Computed values

Formula  Symmetry  Case  Functional  Remark  Result  experiment
NaK2OCl  P4/mbm  -  r2SCAN  doubtful  minimum optical phonon frequency ω_min at the Γ point (imaginary modes negative) 13.41 1/cm; ε_∞ (isotropic average) 2.596; long-wavelength index of refraction (isotropic average) 1.611  -
tetragonal LaOF  P4/nmm  O on F's site  r²SCAN with HSE06 band edges  further charges may be stable  zero-phonon line for electron capture in charge state 0 4.96 eV; Franck–Condon relaxation energy on electron trapping by the 0 charge state 1.28 eV; mean phonon energy of the q → q − 1 electron-capture transition with q = 0 38 meV; HR factor S, lower limit (e⁻ capture, charge state 0) 33.6; classical electron capture barrier for charge state 0 2.66 eV; PL band maximum ħω_max for radiative capture of a CBM electron in charge state 0 3.68 eV  -
Ce2OBr3  C2/m  -  r²SCAN+rVV10  -  formation energy relative to the convex hull 16 meV/atom; atomisation energy per atom 5.25 eV/atom; theoretical density 5.43 g cm⁻³  -
BaCu2Sb2Se6  P-1  (0 1 0) facet, 13.6 Å thick  HISS  -  calculated smallest valence-to-conduction band gap at the same k-point 1.670 eV  -
3R-silver indium oxide  -  In 3d core-level photoemission, reference: indium, in space group 139  r2SCAN  -  E_B referred to the valence-band maximum (VBM) 443.22 eV; shift in binding energy -0.68 eV; core-level binding energy shift due to initial-state effects -2.24 eV; final-state contribution to the core-level shift 1.56 eV  -
cubic Sc2O3  Ia-3  Al on Sc's site next to N on O's site  HSE06  Al_Sc–N_O(+5) can rearrange into a lower defect; the host may rearrange around Al_Sc–N_O(+5)  ε(+5/+4) − E_v 0.26 eV; E_c − ε(+5/+4) 5.44 eV  -
K4Y3NpSe8  R-3m  -  r²SCAN+rVV10  -  formation energy relative to the convex hull 2 meV/atom; atomisation energy per atom 4.70 eV/atom; theoretical density 4.62 g cm⁻³; formation energy with SOC -1.981 eV/atom  -
Rh6Zn5As  Immm  -  r2SCAN  -  number of electrons in occupied 4p states per As atom 3.4; mean energy of the filled arsenic 4p states measured from the Fermi level -5.46 eV  -
Ba2Ag4In3Ga  P-4m2  -0.5% uniaxial strain parallel to [110]  MACE-MPA-0 (machine-learned potential)  -  ΔE vs. the undeformed cell 0.049 meV/atom; σ (uniaxial, tension positive) -0.113 GPa  -
SnSSe  R3m  -  HSE06  -  calculated largest energy gap near the Fermi level 1.349 eV; calculated energy gap between occupied and unoccupied states 1.349 eV  SnSSe (alloy, P-3m1): band gap = 1.59 eV (nanostructure, diffuse reflectance)
Pt2Se3Te  C2/m  -  rev-vdW-DF2  -  cell length a 12.08 Å; b-axis lattice constant 3.865 Å; lattice parameter c 12.06 Å; theoretical density 9.651 g cm⁻³; mean nearest-neighbour distance 2.570 Å; β (conventional cell) 112.8 deg  -
HfTiFe2Co2Al2  P-4m2  57Fe Mössbauer effect  r2SCAN  -  δ_IS (Fe, rel. to α-Fe) 0.07 mm/s; quadrupole splitting ΔE_Q of Fe -0.06 mm/s; V_zz at the Fe nucleus -0.31 ×10²¹ V/m²; quadrupole asymmetry parameter for iron 0.76  -
cubic Pd13Te3(111) on top of bcc W(111)  -  -  r²SCAN+rVV10  -  work per unit area to separate the interface into two free surfaces 5.14 J/m^2; shortest nearest-neighbor distance across the interface 2.66 Å; work function of Pd13Te3 minus that of W 0.407 eV  -
Pt5P5HS5Cl2  Pc  (210) surface  r2SCAN  -  specific surface energy 0.80 J/m^2  -
Be2TeSe  I-42d  -  r2SCAN  -  root-mean-square displacement of Be along one axis at 0 K 0.068 Å; root-mean-square displacement of Te along one axis at 0 K 0.035 Å; root-mean-square displacement of Se along one axis at 0 K 0.039 Å  -
CdVCl4  C2/m  -  r²SCAN+U+rVV10 shifted to the HSE06 gap  -  photon energy at which the direct absorption coefficient reaches 1 μm⁻¹ 4.01 eV; calculated blueshift of the absorption onset from the bandgap 0.61 eV; photon energy at which the direct absorption coefficient reaches 10 μm⁻¹ 5.58 eV; direct-transition absorption coefficient α(589 nm) 0.00 per μm; ideal PCE at 0.5 μm absorber thickness (direct transitions only) 0.2 %  -
V4O5F7  P1  -  r²SCAN+U  -  single-crystal elastic constant C11 77.7 GPa; single-crystal elastic constant C12 5.6 GPa; single-crystal elastic constant C13 -10.0 GPa; single-crystal elastic constant C22 150 GPa; single-crystal elastic constant C23 34.3 GPa; single-crystal elastic constant C33 75.2 GPa  -
Cs3CoF5  I4/mcm  -  r²SCAN+U  -  m_n* parallel to the (001) plane 40 m_e; electron effective mass along the c axis 6.0 m_e  -
Ba4Sc6O13  Iba2  -  r2SCAN  -  theoretical density 4.98 g cm⁻³; ΔE vs. competing phases 58 meV/atom; atomisation energy per atom 6.50 eV/atom  -
Ti8CuAg3  P4/mmm  -  r2SCAN  -  average Bader volume per Ti atom 13.8 Å^3; average Bader volume per Cu atom 18.1 Å^3; average Bader volume per Ag atom 21.9 Å^3  -
MgHfMoO6  P42nm  point defect V_O, Wyckoff site 4c, atomic coordinates 0.21, 0.21, 0.17  r²SCAN with HSE06 band edges  further charges may be stable  zero-phonon transition energy for hole capture by the q = +1 defect 2.20 eV; relaxation energy E_rel (hole capture, initial charge +1) 0.88 eV; mean phonon energy E_ph for capture of a hole by the +1 charge state 80 meV; lower-bound estimate of the Huang–Rhys parameter S for hole trapping in charge state +1 11.1; classical barrier for nonradiative hole capture in charge state +1 0.49 eV; vertical emission energy for radiative hole capture by the +1 state 1.31 eV  -
Rb2FeO4 (rubidium ferrate)  Pnma  -  r²SCAN+U  -  formation energy -1.40 eV/atom  -
CuZnSn  F-43m  -  r2SCAN  -  electronic DOS at the Fermi energy 0.30 per eV per atom  -
MgCo4Si6  I-42m  -  r2SCAN  -  electronic DOS at the Fermi energy 0.18 per eV per atom  -